First-principles data

Formula	Space group	Case	lab value	Theory	Result
rutile hafnium(IV) oxide	-	-	HfO2 (phase not stated): Poisson's ratio 0.2	DFT-PBEsol	elastic tensor component C33 491.2 GPa; elastic tensor component C44 105.1 GPa; largest normal-mode wavenumber at the simulation cell's Brillouin-zone center 798.9 cm^-1; isotropic Poisson ratio (VRH) 0.300
HgNa2O2	I4/mmm	-1.5% isotropic strain within the (001) plane	-	DFT-PBEsol	elastic tensor component C33 172.6 GPa; elastic tensor component C44 13.49 GPa; elastic strain energy 2.118 meV atom⁻¹; average in-plane stress (σ_xx + σ_yy)/2 (tensile > 0) -1.453 GPa; isotropic Poisson ratio (VRH) 0.296; longitudinal wave speed c_L in a polycrystal 3.747 km s⁻¹
AlB2-type lutetium diboride	P6/mmm	-	-	DFT-PBEsol	elastic tensor component C33 361.2 GPa; elastic tensor component C44 189.6 GPa; isotropic Poisson ratio (VRH) 0.131; longitudinal wave speed c_L in a polycrystal 6.590 km s⁻¹; S-wave velocity of the polycrystalline material 4.293 km s⁻¹; Debye characteristic temperature from elastic data 631.6 K
InAl2N3	I-4m2	-	-	DFT-PBEsol	elastic tensor component C33 233.9 GPa; elastic tensor component C44 122.5 GPa; isotropic Poisson ratio (VRH) 0.288; hardness (Vickers, empirical estimate) 13.24 GPa; longitudinal wave speed c_L in a polycrystal 7.771 km s⁻¹; S-wave velocity of the polycrystalline material 4.239 km s⁻¹
BeSeTeZn	R3m	-2% isotropic strain within the (0001) plane	-	DFT-PBEsol	elastic tensor component C33 138.1 GPa; elastic tensor component C44 29.21 GPa; elastic strain energy 8.526 meV atom⁻¹; average in-plane stress (σ_xx + σ_yy)/2 (tensile > 0) -2.878 GPa; isotropic Poisson ratio (VRH) 0.287; longitudinal wave speed c_L in a polycrystal 4.671 km s⁻¹
matlockite (ClFPb)	P4/nmm	-	-	DFT-PBEsol	elastic tensor component C33 71.60 GPa; elastic tensor component C44 20.79 GPa; isotropic Poisson ratio (VRH) 0.337; longitudinal wave speed c_L in a polycrystal 3.438 km s⁻¹; S-wave velocity of the polycrystalline material 1.705 km s⁻¹; Debye characteristic temperature from elastic data 210.7 K
hexagonal close-packed elemental magnesium	-	-	C33 61.4 GPa (at room temperature, on a single crystal), C44 16.4 GPa (experimental value quoted from the AIP Handbook)	DFT (r2SCAN)	elastic tensor component C33 76.44 GPa; elastic tensor component C44 21.99 GPa; direction-averaged Drude plasma frequency 7.357 eV; bare in-plane plasma frequency ω_p,ab 7.136 eV; intraband plasma energy for polarisation parallel to the c axis 7.781 eV; ρ_0λ averaged over transport directions 10.51 10⁻¹⁶ Ω m²
Al2NP	P-4m2	-	-	DFT (LDA)	elastic tensor component C33 169.2 GPa; elastic tensor component C44 87.65 GPa; isotropic Poisson ratio (VRH) 0.292; hardness (Vickers, empirical estimate) 9.480 GPa; longitudinal wave speed c_L in a polycrystal 8.673 km s⁻¹; S-wave velocity of the polycrystalline material 4.699 km s⁻¹